Calculated properties

| compound | symmetry | case | theory | remark | result | experimental value |
|---|---|---|---|---|---|---|
| (101) Gd2OSe2 surface | Pnma | top layer Se (out of GdSe2), then GdSe (out of GdSe2) and GdSe, from the bulk band edges | DFT-HSE06 | - | surface ionization potential 6.37 eV | - |
| Al8Au3Y3 | C2/m | - | DFT-r2SCAN | - | average interband contribution to Im(ε) in the 800–2500 nm range 41 | - |
| amorphous Ta0.52Y0.37Si0.11O2.075 | - | - | r2SCAN+rVV10 | a learned potential made the glass | harmonic heat capacity at 100 K 0.148 J/g·K; harmonic heat capacity at 150 K 0.219 J/g·K; harmonic heat capacity at 200 K 0.274 J/g·K; harmonic heat capacity at 250 K 0.315 J/g·K; harmonic heat capacity at room temperature 0.346 J/g·K; harmonic heat capacity at 400 K 0.387 J/g·K | - |
| Cs4H10Mg3 | Cmce | at T = 300 K | DFT-r2SCAN | - | frequency at 50% cumulative lattice thermal conductivity 34 cm-1; frequency at 90% cumulative lattice thermal conductivity 62 cm-1 | - |
| FeO | Ama2 | - | r2SCAN+U | - | volume 11.8 Å^3/atom | FeO (R-3m): volume = 10.05 Å³/atom (10 K, diffraction) |
| Ga6HfV5 | Cmmm | - | DFT-r2SCAN | - | electronic density of states at the Fermi level N(EF) 0.40 per eV per atom | - |
| Cu3Ni | I4/mmm | - | DFT-r2SCAN | metallic, and in good metals electrons carry most of the heat | ratio of bulk to shear moduli (K/G) 2.70; P-wave velocity VP 5.38 km s⁻¹; speed of sound (transverse waves) 2.68 km s⁻¹; vm 3.00 km s⁻¹; Debye temperature TD 401 K; κL,min 1.2 W/mK | - |
| Ga2NaPt2 | P4/mbm | - | DFT-r2SCAN | - | interband ε2 at 0.5 eV 41; interband ε2 at 0.75 eV 40; interband ε2 at 1 eV 24; interband ε2 at 1.25 eV 15; interband ε2 at 1.5 eV 16; interband ε2 at 2 eV 9.4 | - |
| As2CrKO7 | P-1 | - | r2SCAN+U | - | electron band mass 2.60 m0 | - |
| Mo2S5TeW | P3m1 | (0001) in-plane biaxial strain of +1% | r2SCAN+D3(BJ) | - | total energy per atom referenced to zero strain 2.945 meV atom⁻¹; mean biaxial stress (tension positive) 2.453 GPa | - |
| In3Pd2Ru | P4/mmm | - | DFT-r2SCAN | - | absorption cross section per unit volume of a small sphere in water from 400 to 700 nm 23 μm²/μm³; absorption cross section per unit volume of a small sphere in water from 700 to 1350 nm 6.7 μm²/μm³ | - |
| AlGe2La3 | Pnma | - | DFT-r2SCAN | - | net magnetic moment μ 0.00 μB/atom | - |
| Al5Ir6Li | Cmmm | +1.5% uniaxial deformation along [001] | PET-OMat-S (machine-learned potential) | - | volume 13.5 Å^3/atom | - |
| C5H7BrO2Pd | P-1 | - | r2SCAN+rVV10 | - | O 2p electron count per atom (filled states) 4.4; centroid of the occupied O 2p PDOS (E_VBM = 0) -3.90 eV; Br 4p electron count per atom (filled states) 5.4; centroid of the occupied Br 4p PDOS (E_VBM = 0) -2.17 eV | - |
| CsF6KW | P-31c | - | r2SCAN+U shifted to the HSE06 gap | - | static refractive index n(0) 1.44; high-frequency dielectric constant 2.08; refractive index n (λ = 589 nm) 1.46; optical birefringence (λ → ∞) 0.011; birefringence at 589 nm 0.010; direct absorption edge (α = 1 μm⁻¹) 6.15 eV | - |
| I4/mmm NbPd3(112) on Pbcn BiVO4(010) | - | - | r2SCAN+rVV10 | - | shortest nearest-neighbor distance across the interface 1.91 Å; interfacial dipole energy -0.29 eV | - |